Calculated properties

Compound; Symmetry; Case; experiment; Method; Remark; Volume [A^3/atom]
Pd6CuNiZn4; I4/mmm; -; -; DFT-PBEsol; -; 13
ordered Sc0.5In0.5N; Cmmm; (1,1) superlattice; -; hybrid DFT (HSE06); -; 16
barium cerium niobate (Ba2CeNbO6); C2/m; -; -; r2SCAN+U; -; 16
BSi2As; I-42d; -; -; Hartree-Fock; -; 17
InGeO2; R-3m; -; -; DFT (r2SCAN); -; 15
CsLi2AsO4; I-42m; -; -; DFT (r2SCAN); -; 15
VO; Pmmn; -; VO (Fm-3m): volume = 8.57 Å³/atom (diffraction); DFT (r2SCAN); -; 10
Fr2YbAgCl6; Fm-3m; -; -; r2SCAN+rVV10; -; 30
Ni5As; Cmmm; -; -; DFT (r2SCAN); -; 11
Ni2Ge; P63/mmc; -; -; DFT (r2SCAN); -; 12
Ba2AgAu2; C2/m; -; -; DFT (r2SCAN); -; 31
ordered In0.5Ga0.5P0.5As0.5; Pmm2; -; -; DFT (r2SCAN); -; 24
Mo0.974Si0.026S2; R3m; configurationally random alloy; -; r2SCAN+rVV10; The semilocal gap was 0.09 eV narrower at other k-points than at the end members' valleys, so the gap is too wide by about that; 18
Li2MgGeS4; Pmn2_1; -; -; DFT (r2SCAN); -; 21
LiTlPaS4; P21/m; -; -; DFT (r2SCAN); -; 23
IrAlF6; R-3; -; -; DFT-PBEsol; -; 11
cubic pyrochlore calcium pyrotantalate; -; -; volume = 12.67 Å³/atom (diffraction); GAM; -; 13
Sc2CoAs; Amm2; -2.4% biaxial strain in the (010) plane; -; hybrid DFT (HSE06); -; 17
Ni3GeSe2; P6_3/mmc; -; -; BEEF-vdW; -; 17
Ba2CaSnS4; P2/m; -; -; DFT (r2SCAN); -; 28
NaNO2; Imm2; -; volume = 13.92 Å³/atom (diffraction); DFT-PBE; -; 14
WHfMo2S8; P-6m2; -; -; rVV10; -; 19
Sr2PtP; Amm2; -; -; SCAN; -; 26
MgZr2Zn3; P4/mmm; -; -; DFT (r2SCAN); -; 18